DFT results

Hg2Be4S3Se3 (P3m1) was studied in PET-MAD-S 1.6 (machine-learned potential), where its lowest optical phonon at the zone centre (negative if imaginary) equals 25.33 cm⁻¹.
Within r2SCAN meta-GGA, AgGaSe2 (R-3m) is found to have a lowest optical phonon at the zone centre (negative if imaginary) of 47.34 cm⁻¹.
CrB-type VB ((100) in-plane biaxial strain of +2.4%) was studied in r2SCAN meta-GGA, where its lowest optical phonon at the zone centre (negative if imaginary) equals 272.2 cm⁻¹.
GaAlS2Se (Cm) was studied in HSE12, where its lowest optical phonon at the zone centre (negative if imaginary) equals 90.65 cm⁻¹.
ReCu4In (F-43m) (on the lattice of MnCu4In) was studied in r2SCAN meta-GGA, where its lowest optical phonon at the zone centre (negative if imaginary) equals 68.75 cm⁻¹.
Sr4NiPtCu2P4 (Imm2) ((001) in-plane biaxial strain of -2%) was studied in DFT (PBEsol), where its lowest optical phonon at the zone centre (negative if imaginary) equals 82.48 cm⁻¹.
Fr2MoCuI6 (Fm-3m) (at 0.5 GPa) was studied in HSE06 hybrid DFT (remark: not the ground state), where its lowest optical phonon at the zone centre (negative if imaginary) equals -33.66 cm⁻¹.
Within MEAM (force field), Si5C (P-6m2) (uniaxially strained by -1% along [1-100]) is found to have a lowest optical phonon at the zone centre (negative if imaginary) of 72.93 cm⁻¹.
Ba2LaRuO6 (R-3) ((0001) in-plane biaxial strain of +0.75%) was studied in DFT (PBEsol) (remark: not the ground state), where its lowest optical phonon at the zone centre (negative if imaginary) equals 61.88 cm⁻¹.
LiIrSe2 (P-3m1) was studied in DFT-LDA, where its lowest optical phonon at the zone centre (negative if imaginary) equals 189.0 cm⁻¹.
Within DFT (PBEsol), ordered MgS0.2Te0.8 (R3m) is found to have a lowest optical phonon at the zone centre (negative if imaginary) of 25.24 cm⁻¹, a mean lattice thermal conductivity at 300 K of 4.977 W/(m K), a lattice thermal conductivity across the c axis at 300 K of 5.501 W/(m K) and a mean lattice thermal conductivity at 300 K with a single isotope of each element of 5.100 W/(m K).
GaAl2Sb3 (Immm) was studied in r2SCAN meta-GGA, where its lowest optical phonon at the zone centre (negative if imaginary) equals 41.19 cm⁻¹.
Within MACE-MPA-0 (machine-learned potential), Nb3Co (P4/mmm) is found to have a lowest optical phonon at the zone centre (negative if imaginary) of 91.95 cm⁻¹.
Within PET-MAD-S 1.6 (machine-learned potential), ZnCd2Al2Te6 (P1) is found to have a lowest optical phonon at the zone centre (negative if imaginary) of 37.67 cm⁻¹.
Within DFT (PBEsol), Sc2SSe2 (Immm) is found to have a lowest optical phonon at the zone centre (negative if imaginary) of 107.0 cm⁻¹.
Within DFT (PBEsol), ZrRh2Cu (P4/mmm) is found to have a lowest optical phonon at the zone centre (negative if imaginary) of 145.7 cm⁻¹.
Co2SnGe2 (P-3m1) was studied in PET-OMat-S (machine-learned potential), where its lowest optical phonon at the zone centre (negative if imaginary) equals 36.35 cm⁻¹.
Sc2HfNbGe2 (P-4m2) was studied in MACE-MPA-0 (machine-learned potential), where its lowest optical phonon at the zone centre (negative if imaginary) equals 93.16 cm⁻¹.
Within DFT (PBEsol), Na2CaHfTe4 (P2/m) (8 GPa) (remark: doubtful: differences from other cells or methods may come from unequal k-meshes, smearings or other settings) is found to have a lowest optical phonon at the zone centre (negative if imaginary) of 44.01 cm⁻¹.
Within HSEsol, LaNi2As2 (I4/mmm) (+1.5% biaxial strain in the (001) plane) is found to have a lowest optical phonon at the zone centre (negative if imaginary) of 20.57 cm⁻¹.
Ag2HgSnS4 (I-42m) (uniaxially strained by +0.5% along [001]) was studied in MACE-MPA-0 (machine-learned potential), where its lowest optical phonon at the zone centre (negative if imaginary) equals 31.41 cm⁻¹.
VIrGa (P-62m) was studied in DFT (PBEsol), where its lowest optical phonon at the zone centre (negative if imaginary) equals 83.37 cm⁻¹.
wulfenite (PbMoO4) was studied in r2SCAN meta-GGA, where its lowest optical phonon at the zone centre (negative if imaginary) equals 60.33 cm⁻¹, its mean lattice thermal conductivity at 300 K equals 1.306 W/(m K), its lattice thermal conductivity across the c axis at 300 K equals 1.381 W/(m K), its lattice thermal conductivity along the c axis at 300 K equals 1.155 W/(m K) and its mean lattice thermal conductivity at 300 K with a single isotope of each element equals 1.310 W/(m K). Experiment gives it a thermal conductivity of 1.5 W/(m K) (295 K, quoted from Pinnow et al.), a thermal conductivity of 1.5 W/(m K) (same along a and c) and a thermal conductivity of 1.5 W/(m K) (along c).
CrSbF6 (R-3) (under +3% shear between [1-100] and [0001]) was studied in HSE06 hybrid DFT, where its lowest optical phonon at the zone centre (negative if imaginary) equals 44.93 cm⁻¹.